Simulation summary

[r2SCAN] YPt₂Zn₄ (P4₂/mnm, no. 136), (100) facet: E_surf = 1.2 J/m^2
[r2SCANh] Cd2Zn2S3Te (P3m1): calculated minimum direct energy gap = 0.479 eV
[r2SCAN] Fe₄Pt₅Zn (P4/mmm, no. 123): magnitude of the Fe spin magnetic moment with spin-orbit coupling = 3.29 μB, total spin moment (SOC included) = 14.33 μB per formula unit
[PBEsol] FeSi (P6/mmm, no. 191) (remark: without LO-TO splitting): highest phonon wavenumber at q = 0 (without LO–TO splitting) = 466 cm^-1; vs experiment: FeSi (cubic B20, P213): highest zone-centre phonon 436 cm⁻¹ (Raman scattering)
[r2SCAN] LiLa₂NbO₆ (P2₁/c, no. 14), strained +3% in shear between [001] and [010]: lowest zone-center optical phonon frequency (negative if imaginary) = 68.25 cm^-1
[r2SCAN+U] Ba3Fe2ScO9 (P-3m1): Bader partial charge averaged over Ba sites = 1.58 e, Bader partial charge averaged over Fe sites = 1.95 e, Bader partial charge averaged over Sc sites = 2.06 e, Bader partial charge averaged over O sites = -1.19 e
[r2SCAN] Ni₅O₄(AsO₄)₂ (C2/m, no. 12), (110) facet, outermost layer half a layer of Ni, subsurface O: E_surf = 1.1 J/m^2
[PBEsol] CsKAl₂Pb₂ (P4mm, no. 99): stiffness matrix element C44 = 5.80 GPa, Voigt-Reuss-Hill Poisson ratio ν_VRH = 0.262, speed of sound (longitudinal, polycrystalline) = 2.240 km s⁻¹, transverse acoustic velocity vT in polycrystalline form = 1.272 km s⁻¹, Debye temperature (elastic) = 130.4 K
[HSE06] CdRh2O4 (Fd-3m): electronic dielectric constant = 5.77, index of refraction = 2.40, optical birefringence = 0.000, reflectivity below the band gap = 0.170, αel = 12.5 Å³ per formula unit
[r2SCAN] BaAu₂As₂ (P2₁/m, no. 11): elastic modulus c11 = 91.0 GPa, elastic modulus c12 = 72.5 GPa, elastic modulus c13 = 57.9 GPa, elastic modulus c22 = 103 GPa, elastic modulus c23 = 64.0 GPa, elastic modulus c33 = 102 GPa
[r2SCAN with HSE06 band edges] Na3SbO3 (I-43m), Te on Sb's site: zero-phonon line for hole capture in charge state 0 = 2.71 eV, relaxation energy E_rel (hole capture, initial charge 0) = 0.83 eV, mean energy of the phonons coupled to hole capture by a centre of charge 0 = 55 meV, Huang–Rhys factor (lower bound) for hole capture in the 0 charge state = 15.1, classical barrier ΔEb for non-radiative hole capture in the 0 charge state = 1.07 eV, free-to-bound emission peak (radiative hole capture, initial q = 0) = 1.88 eV
[r2SCAN] Ni₄Zn (R-3m, no. 166): number of electrons in occupied 3d states per Ni atom = 8.8, centre of gravity of the occupied Ni 3d states with respect to the Fermi energy = -2.25 eV, number of electrons in occupied 3d states per Zn atom = 10, centre of gravity of the occupied Zn 3d states with respect to the Fermi energy = -8.01 eV
[r2SCAN] orthorhombic cordierite Mg₂Al₄Si₅O₁₈, T = 300 K: a-axis lattice thermal conductivity = 5.3 W/m-K, lattice thermal conductivity κl in the b direction = 6.6 W/m-K, lattice thermal conductivity along [001] = 8.8 W/m-K; vs experiment: thermal conductivity 4 W/(m K) (cordierite, 298 to 573 K), thermal conductivity 2.5 W/(m K) (cordierite, 298 K)
[r2SCAN] β-PbTeO₃ (remark: signs depend on the cell's orientation): piezoelectric charge coefficient d14 = 1.9 pC/N, piezoelectric charge coefficient d15 = 15.1 pC/N, piezoelectric charge coefficient d31 = -7.7 pC/N, piezoelectric charge coefficient d33 = 6.8 pC/N
[r2SCAN] Ru2AuAl3 (P4/mmm): heat of formation = -0.7 eV/atom
[r2SCAN+rVV10] Sr₃OTe₂ (C2/c, no. 15): bulk-to-shear modulus ratio = 1.85, longitudinal sound velocity = 3.80 km s⁻¹, transverse speed of sound = 2.13 km s⁻¹, average sound speed v_avg = 2.37 km s⁻¹, Debye temperature = 223 K, κ_min = 0.45 W/m-K